Calculated properties

Sc2Zr2O7/4H-SiC interface / DFT (r2SCAN) (remark: a learned potential made the glass) / insulator density: 4.50 g/cm³ / insulator's optical permittivity: 4.32
GaAg6Mg (P4/mmm) / DFT (r2SCAN) / states at the Fermi level per eV per atom of its element (Ag 4d): 0.043 / states at the Fermi level per eV per atom of its element (Ga 4s): 0.086 / states at the Fermi level per eV per atom of its element (Ga 4p): 0.55
RhPd2 (Immm) / DFT (r2SCAN) / width of hyperbolic range: 0.00 eV / mean interband ε2 from 800 to 2500 nm: 65
tetragonal lanthanum fluoroselenide / hybrid DFT (HSE06) / calculated smallest direct gap: 2.019 eV; vs experiment: band gap 2.2 eV
ZrK2Ge2O7 (C2/c) / DFT (r2SCAN) / calculated band gap: 4.76 eV
AgZr5 (P4/mmm) / DFT (r2SCAN) / resistivity times mean free path along worst axis: 26.8 ×10⁻¹⁶ Ω m²
C8H8CdN4S2 (C2/c) / r2SCAN+rVV10 / shear modulus: 6.7 GPa / Young's modulus: 17.9 GPa / Poisson ratio: 0.34 / density: 2.06 g/cm³ / hydrostatic bulk modulus: 16.2 GPa / universal anisotropy index: 1.9
ZrMgNa2S4 (P2/m) / hybrid DFT (HSE06) / calculated band gap: 1.99 eV
ZnCu3Ca2Ge4 (P-4m2), neutral antisite copper on the germanium sublattice (Cu_Ge) (site 2 of 3), 30-atom cell / DFT (PBEsol) / density of states within about 0.4 eV of the Fermi level: 0.329 states/eV per atom
sodium monophosphide (P212121), selenium-on-phosphorus substitution (Se_P), site 4a at 0.15 0.18 0.12 / r2SCAN with HSE06 band edges / zero phonon line (electron capture at charge +1): 0.86 eV / relaxation energy (electron capture at charge +1): 0.73 eV / mean phonon energy (electron capture at charge +1): 20 meV / lower bound on the Huang Rhys factor (electron capture at charge +1): 36.0 / classical barrier to nonradiative capture (electron capture at charge +1): 0.01 eV
CsNaTeCl6 (P312) / hybrid DFT (HSE06) / calculated band gap: 3.92 eV
AuFeSb6 (C2/m) / r2SCAN+rVV10 / states at the Fermi level per eV per atom of its element (Fe 3d): 0.72 / states at the Fermi level per eV per atom of its element (Au 5d): 0.20 / states at the Fermi level per eV per atom of its element (Sb 5s): 0.058 / states at the Fermi level per eV per atom of its element (Sb 5p): 0.25
GaBeCuSe3 (Cm) / DFT (r2SCAN) / field gradient Vzz (Cu): 2.24 ×10²¹ V/m² / field gradient's asymmetry (Cu): 0.09 / quadrupole coupling size (Cu): 11.9 MHz / highest NQR line (Cu): 5.96 MHz / field gradient Vzz (Be): -0.136 ×10²¹ V/m² / field gradient's asymmetry (Be): 0.96
HfGeTe (P4/nmm) / r2SCAN+rVV10 / rms displacement along one axis at 0 K (Hf): 0.030 Å / rms displacement along one axis at 0 K (Ge): 0.039 Å / rms displacement along one axis at 0 K (Te): 0.033 Å
GaPtMg2Sr (I4mm) / DFT (r2SCAN) / width of hyperbolic range: 0.00 eV / mean interband ε2 from 800 to 2500 nm: 30
Cr2CoSe4 (C2/m), (110) surface, 10.2 Å film / PBEsol+DMFT / largest lasting moment of a d shell in the paramagnet: 3.437 μB / largest instantaneous moment of a d shell: 3.665 μB
SnIn2MgBa (Imm2) / DFT (r2SCAN) / field gradient Vzz (Ba): 4.68 ×10²¹ V/m² / field gradient's asymmetry (Ba): 0.22 / quadrupole coupling size (Ba): 26.7 MHz / highest NQR line (Ba): 13.4 MHz / field gradient Vzz (Mg): -0.91 ×10²¹ V/m² / field gradient's asymmetry (Mg): 0.27
MoZnCa2N4 (Pmn21) / DFT (r2SCAN) / field gradient Vzz (Ca): -3.18 ×10²¹ V/m² / field gradient's asymmetry (Ca): 0.21 / quadrupole coupling size (Ca): 3.14 MHz / highest NQR line (Ca): 0.669 MHz / field gradient Vzz (Zn): 1.43 ×10²¹ V/m² / field gradient's asymmetry (Zn): 0.99
ScCo2La3O9 (P-3m1) / r2SCAN+U / gap slope with pressure: 5.5 meV/GPa / calculated gap slope with log volume: -1.08 eV / hydrostatic bulk modulus: 194 GPa
BiSbTe3 (R3m), fluorine-on-tellurium substitution (F_Te), site 3a at 0 0 0.39 / r2SCAN+rVV10 with HSE06 band edges (remark: further charges may be stable) / transition level above valence band (+1/-1): 0.59 eV / transition level below conduction band (+1/-1): 0.05 eV
AgBa4 (P4/nbm) / DFT (r2SCAN) / states at the Fermi level per eV per atom of its element (Ba 5d): 1.24 / states at the Fermi level per eV per atom of its element (Ag 4d): 0.026
Sn2PbBaCl8 (P-1) / r2SCAN+rVV10 / volume: 31.7 Å³/atom
Rb2CuAuO4 (Amm2) / r2SCAN shifted to the HSE06 gap / refractive index at 589 nm (along a): 2.18 / refractive index at 589 nm (along b): 1.59 / refractive index at 589 nm (along c): 1.97
AgBaTeF (P4/nmm), (100) surface, AgBaTeF termination above AgBaTeF, from the bulk band edges / r2SCAN+rVV10 / surface electron affinity: 1.82 eV